Computed values

formula, space group, system, observed, theory, remark, result
Li2BaGeTeS3, Cm, -, -, r2SCAN+rVV10, -, EFG Vzz (Te) 49.1 ×10²¹ V/m²; η of the EFG at Te 0.03
Ni2Sn, No. 227, -, -, DFT-LDA, -, mean atomic volume 13.2 Å3/atom
rhombohedral perovskite lanthanum aluminate, -, -, "thermal conductivity 11.5 W/(m K) (295 K, dc heated bar), thermal conductivity 9 W/(m K) (295 K)", r2SCAN meta-GGA, -, "lowest optical phonon frequency at Γ (imaginary shown as negative) 30.37 1/cm; directionally averaged lattice thermal conductivity κL at 300 K 10.53 W/m·K; κ_lat ⊥ c at 300 K 9.774 W/m·K; c-axis κ_lat at 300 K 12.03 W/m·K; isotopically pure lattice thermal conductivity κ_pure at 300 K, averaged over x, y and z 10.54 W/m·K"
Ba3Cr2O8 (barium chromate(V)), No. 5, -, -, r2SCAN+U, -, theoretical Eg 0.56 eV
marcasite-type ruthenium ditelluride, No. 58, "F_Te center, in the growth limit that most favours this defect", -, r2SCAN with HSE06 band edges, -, formation energy at the VBM for charge state +1 2.06 eV; formation energy at the VBM for charge state 0 2.20 eV; formation energy at the VBM for charge state -1 2.58 eV; formation energy at the VBM for charge state -2 3.73 eV; formation energy at the VBM for charge state -3 5.22 eV
Au2MnGeS4, No. 82, -, -, HISS, -, mean atomic volume 21.7 Å3/atom
Rh2HfAl, I4/mmm, -, -, r2SCAN meta-GGA, -, mean atomic volume 15.3 Å3/atom
BeAl2B28, No. 1, -, -, r2SCAN meta-GGA, -, distance to the convex hull 0.0 meV/atom; E_coh per atom 6.01 eV per atom; ρ 2.49 g/cm3
C22H26F6N6O8PtS2, No. 2, -, -, r2SCAN+rVV10, -, occupation n_2p per F atom 5.1; occupied F 2p band center relative to the valence band maximum -6.61 eV
CaAg2GeS4, No. 23, -, -, evGW0@r2SCAN, -, theoretical minimum vertical band gap 1.926 eV
UO2I, No. 63, -, -, r2SCAN+rVV10, -, EFG Vzz (I) -23.7 ×10²¹ V/m²; η of the EFG at I 0.12; I quadrupolar coupling magnitude 394 MHz; highest NQR transition frequency for I 118 MHz
melt-quenched amorphous Al2MgO4, -, "Li_i center, site-averaged", -, HSE06 hybrid DFT, this method failed its lab check; a learned potential made the glass, (+/0) level relative to the valence band maximum 5.06 eV; (+/0) level's depth below the conduction band minimum 0.12 eV
Lu3B5O12, No. 53, "V_O center, Wyck. 4h, x/a = 0, y/b = 0.24, z/c = 0.07, allowed chemical potentials that minimize the defect's E_f", -, r2SCAN with HSE06 band edges, further charges may be stable, ΔHf (EF = E_VBM + Eg/2) 1.75 eV
Hf2TiO6, C2/c, -, -, r2SCAN meta-GGA, -, rigidity modulus 95 GPa; E 252 GPa
YWN3, Pm, at 300 K, -, r2SCAN meta-GGA, -, a-axis κph within one 100 nm crystallite 9.1 W/m·K; κL ∥ b (within one 100 nm grain) 13 W/m·K; intragranular κ_lat along the c axis (grain size 100 nm) 7.7 W/m·K
Fm-3m DyH2(111) on Fm-3m SrF2(111), -, -, -, r2SCAN+rVV10, this method failed a lab check: work of separation, work of separation W_sep 0.424 J/m2
Zr2Rh2In3, No. 12, -, -, r2SCAN meta-GGA, -, theoretical Eg 0.00 eV
CuSi2P3, No. 9, -, -, r2SCAN meta-GGA, -, √⟨u²⟩ per Cartesian component for Cu at 298 K 0.088 Å; √⟨u²⟩ per Cartesian component for Si at 298 K 0.076 Å; √⟨u²⟩ per Cartesian component for P at 298 K 0.075 Å
SrCd2Ga2, No. 139, -, -, r2SCAN meta-GGA, -, mean atoms-in-molecules (AIM) basin volume for Sr 20.4 Å³; mean atoms-in-molecules (AIM) basin volume for Cd 24.3 Å³; mean atoms-in-molecules (AIM) basin volume for Ga 24.0 Å³
rhombohedral scandium fluoride, No. 167, -, "ScF3 (Pm-3m): refractive index 1.4 (single crystal, refractometry at 589 nm)", r2SCAN shifted to the HSE06 gap, -, n∞ 1.42; electronic contribution to the dielectric constant 2.03; refractive index at 589 nm 1.43; double refraction at long wavelengths 0.000; 589 nm birefringence 0.000; reciprocal dispersive power 76
YMo4Cu3O12, No. 204, -, -, rMS-RPBEl, doubtful: it includes the strain energy of another functional's geometry, formation energy per atom -1.44 eV per atom
Na2ScSbSe2S2, No. 10, -, -, DFT (PBEsol), -, average ε∞ 8.732; direction-averaged n(0) 2.955
Y2PdSb2, No. 186, -, -, r2SCAN+rVV10, -, C_abs/V of a small sphere in water (400–700 nm) 15 μm²/μm³; C_abs/V of a small sphere in water (700–1350 nm) 3.1 μm²/μm³
Ba2ScBiN6, No. 123, "SL with (m, n) = (2, 2)", -, HISS, -, theoretical Eg 0.00 eV
AsBr5Cl6, P-1, -, -, r2SCAN+rVV10, -, average partial charge on arsenic by Bader partitioning 1.83 e; average partial charge on bromine by Bader partitioning 0.09 e; average partial charge on chlorine by Bader partitioning -0.38 e
orthorhombic copper(II) tantalate, -, -, -, r2SCAN + SOC, -, spin part of the magnetisation 0.05 T
ZnMoO4 (zinc molybdate), No. 14, "-1.5% equibiaxial strain in (001), other strain components zero", -, r2SCAN meta-GGA, -, lowest optical phonon frequency at Γ (imaginary shown as negative) -28.45 1/cm; average ε∞ 2.349; direction-averaged n(0) 1.533
Rb2B10O14(OH)4·H2O, No. 2, -, -, r2SCAN + SOC, -, spin-splitting energy ΔE (VB) 0.00 meV; VB spin-splitting coefficient α 0.00 eV Å; conduction-band spin splitting Δc 0.00 meV; spin-splitting coefficient αCB 0.00 eV Å
SrAg4P2, No. 166, -, -, r2SCAN meta-GGA, -, density of states at the Fermi level 0.068 per eV per atom
Pd3Ag2Bi, No. 65, -, -, DFT-LDA, -, density of states N(E) averaged over approximately EF ± 0.2 eV 0.401 states/eV per atom
KTlS3, Cmc21, +1.12% shear strain between [001] and [010], -, DFT (PBEsol), without LO-TO splitting, top zone-centre optical mode 442 1/cm
MgScO(BO3), No. 62, -, -, r2SCAN meta-GGA, -, mean atoms-in-molecules (AIM) basin volume for Mg 4.8 Å³; mean atoms-in-molecules (AIM) basin volume for Sc 8.3 Å³; mean atoms-in-molecules (AIM) basin volume for B 1.6 Å³; mean atoms-in-molecules (AIM) basin volume for O 14.2 Å³